compound	space group	system	method	remark	result	lab value
Lu0.2Bi1.8Sn2O7	Fd-3m	random alloy	DFT-r2SCAN	The cell didn't keep the structure that is given, since the atoms of one kind of site moved 0.35 Å together, so its values are those of a distorted form	mixing energy -17.2 meV/atom; interaction parameter -1.051 eV per shared site; density 8.29 g/cm³; volume above Vegard's law 2.6 %	-
monoclinic NpSbBr₆	C2, no. 5	-	r²SCAN+rVV10	-	sizes of spin moments (with spin-orbit coupling, Np) 3.63 μB	-
rhombohedral Y₃O₃S	R3̄, no. 148	-	r²SCAN + SOC	The undoped crystal's own electrons and holes change the coefficient by 10 μV/K or more up to 10¹⁸ per cm³ at 600 K and up to 10¹⁹ at 900 K, and the second set's often at heavier doping and lower temperature too. Those values, of which some even have their sign reversed, hang on the gap, and on giving electrons and holes the same relaxation time. r2SCAN usually makes a gap too narrow. HSE06 gives these bands a gap of 1.39 eV	undoped conductivity over relaxation time (600 K) 0.0017 ×10¹⁸ per Ω m s; undoped conductivity over relaxation time (900 K) 0.056 ×10¹⁸ per Ω m s	-
CuFeSe2	P-42m	-	vdW-DF3-opt2	-	volume 20.2 Å³/atom	CuFeSe2 (P-42c): volume 21.12 Å³/atom (diffraction)